Simulation summary

[r2SCAN meta-GGA] orthorhombic Ir12Ni3Ru [Immm]: density = 19.67 g/cm³, mean distance to the nearest neighbour = 2.658 Å, lattice constant a = 5.357 Å, lattice constant b = 7.582 Å, lattice constant c = 10.74 Å, mean distance from Ni to its 12 nearest neighbours = 2.680 Å
[r2SCAN+U] orthorhombic potassium tetrafluoroferrate(III) [Cmcm], (100) face: surface energy = 0.39 J/m²
[HSE06+D3(BJ)] rhombohedral magnesium scandium selenide [R-3m]: calculated band gap = 2.34 eV; vs observed: MgSc2Se4 (Fd-3m): optical gap = 2.3 eV (a weak edge, below a stronger one near 2.8 eV, at 295 K, from a Tauc plot of absorption, on a powder)
[r2SCAN meta-GGA] orthorhombic Mg4In3 [Immm]: states at the Fermi level per eV per atom of its element (In 5s) = 0.12, states at the Fermi level per eV per atom of its element (In 5p) = 0.43
[r2SCAN+rVV10 shifted to the HSE06 gap] orthorhombic HfGeTe3 [Pnma]: refractive index at long wavelengths = 3.62, electronic permittivity = 13.1, refractive index at 589 nm = 3.83, birefringence at long wavelengths = 0.581, birefringence at 589 nm = 1.590, onset of direct absorption at 1 per μm = 0.68 eV
[r2SCAN meta-GGA] Ta2Nb6B [Cmcm], (131) surface: surface energy = 2.51 J/m²
[MACE-MPA-0 (machine-learned potential)] SrNi2As2 [I4/mmm], +3% biaxial strain in the (100) plane, other dimensions held (remark: without LO-TO splitting): highest zone-center phonon = 180 cm⁻¹
[MS-PBEl] IrPtAg2Al4 [P4mm], +3% uniaxial strain along [100], other dimensions held: density of states within about 0.2 eV of the Fermi level = 0.307 states/eV per atom, energy relative to the unstrained cell = 6.931 meV/atom, uniaxial stress, positive in tension = 4.622 GPa
[r2SCAN meta-GGA] PbFCl-type samarium oxide chloride, at 300 K: median free path (heat carriers) = 11 nm, median speed (heat carriers) = 2.6 km/s, median lifetime (heat carriers) = 4.8 ps
[r2SCAN+rVV10] triclinic C6H16Cl2P2Sn [P-1]: volume = 10.8 Å³ per atom; vs observed: volume = 11.05 Å³/atom (100 K, diffraction)
[HSE06+SOC] Sr3P6O6N8 [P-3], electrons: highest power factor over relaxation time (with a coefficient of at least 100 microvolt per K, 300 K) = 3.1 ×10¹⁰ W/(m K² s), highest power factor over relaxation time (with a coefficient of at least 100 microvolt per K, 600 K) = 13 ×10¹⁰ W/(m K² s)
[r2SCAN+rVV10] Cs2UO2Br4 [P21/c], at 300 K: frequency below which heat is carried in 100 nm grains (50%) = 21 cm-1
[DFT (PBEsol)] tetragonal Ti4ZnRh [P4/nmm], -0.75% uniaxial strain along [110]: density of states within about 0.4 eV of the Fermi level = 0.730 states/eV per atom, energy relative to the unstrained cell = 0.515 meV/atom, uniaxial stress, positive in tension = -1.125 GPa
[HSE06 hybrid DFT] 2H-silver aluminum oxide(10-10), outermost layer AgO2, subsurface 2 Al, from the bulk band edges: surface ionization energy = 6.38 eV
[HSE06 hybrid DFT] Ag2CdSiSe2S2 [C2], F on S's site: transition level above valence band (+1/-1) = 1.42 eV, transition level below conduction band (+1/-1) = 0.30 eV
[r2SCAN+rVV10] rhombohedral Ba2CaB2N4 [R-3m]: formation energy = -1.32 eV per atom
[r2SCAN meta-GGA] wolframite-type manganese(II) molybdate: volume = 11.2 Å³ per atom; vs observed: MnMoO4 (C2/m): volume = 14.23 Å³/atom (diffraction)
[r2SCAN meta-GGA] monoclinic Sr2Rh2Al(11-1) [C2/c]: surface energy = 0.79 J/m²
[r2SCAN+rVV10] monoclinic bis(pentafluorophenyl)tellurium [P2_1]: bulk modulus = 13 GPa
[r2SCAN meta-GGA] monoclinic EuTc(PO4)2 [C2/m]: magnetic moment = 0.33 μB per atom
[r2SCAN+rVV10 with HSE06 band edges] Cu (100)/BaO2 (001) contact (remark: this method failed a lab check: a barrier's change between two metals on one substrate): electron barrier = 2.30 eV, hole barrier = 1.56 eV
[r2SCAN meta-GGA] tetragonal V3S(101) [I-42m], outermost layer half a plane of S, subsurface V: work function = 3.76 eV
[r2SCAN meta-GGA] tetragonal CaNd3Te4(001) [I4/mmm]: surface energy = 0.43 J/m²
[r2SCAN meta-GGA] TaNb12Sn3 [Pmmm]: electrons per atom (filled shells, Ta 5d) = 3.8, band centre from the Fermi level (filled shells, Ta 5d) = -1.81 eV, electrons per atom (filled shells, Nb 4d) = 4.3, band centre from the Fermi level (filled shells, Nb 4d) = -1.81 eV, electrons per atom (filled shells, Sn 5s) = 1.2, band centre from the Fermi level (filled shells, Sn 5s) = -8.37 eV